formula  symmetry  system  theory  remark  result  experimental value
rhombohedral PdNiCl6  R-3, rhombohedral  -  PBEsol+SOC  not the ground state  maximum atom-resolved spin moment 1.236 μ_B; maximum absolute m_orb over all atomic sites 0.118 μ_B  -
CeAg2In Heusler compound  -  -  OFR2  -  maximum atom-resolved spin moment 0.853 μ_B  ordered moment = 0.97 μB (L21 type (Heusler), for Ce, 2.2 K, neutron diffraction)
Ba2SrRuO6  R-3  -  HISS  not the ground state  maximum atom-resolved spin moment 1.257 μ_B  -
RbTbS2  R-3m  -  HISS  -  maximum atom-resolved spin moment 5.988 μ_B  -
cubic manganese hexafluorozirconate  -  (001) in-plane biaxial strain of +1%  GGA-PBEsol  -  maximum atom-resolved spin moment 4.353 μ_B; strain energy E_s 1.899 meV atom⁻¹; average in-plane stress (σ_xx + σ_yy)/2 (tensile > 0) 1.699 GPa  -
monoclinic Pb2Mn2STe3  C2/m, monoclinic  fixed Pb2Cd2STe3 cell  SOGGA  -  maximum atom-resolved spin moment 4.368 μ_B  -
trigonal CsNaMoCl6  P312, trigonal  (0001) in-plane biaxial strain of +2.4%, no out-of-plane cell relaxation  r²SCAN  -  maximum atom-resolved spin moment 1.525 μ_B; strain energy E_s 3.307 meV atom⁻¹; average in-plane stress (σ_xx + σ_yy)/2 (tensile > 0) 0.611 GPa  -
NiWO4  P2/c  -  PBEsol+SOC  not the ground state  maximum atom-resolved spin moment 1.527 μ_B; maximum absolute m_orb over all atomic sites 0.158 μ_B  ordered moment = 2.25 μB (single crystal, for Ni, single-crystal neutron diffraction)
monoclinic BaLaFeTaO6  Cm, monoclinic  -  HSE  -  maximum atom-resolved spin moment 3.672 μ_B  -
monoclinic Ta2VO6  C2/m, monoclinic  -  r²SCAN  -  maximum atom-resolved spin moment 2.377 μ_B  -
triclinic C14H8Fe2N6O4S4  P-1, triclinic  at a pressure of 4 GPa  rVV10  -  maximum atom-resolved spin moment 0.991 μ_B  -
anti-ThCr2Si2-type Gd2BiO2  -  -  HSE  -  maximum atom-resolved spin moment 6.847 μ_B  -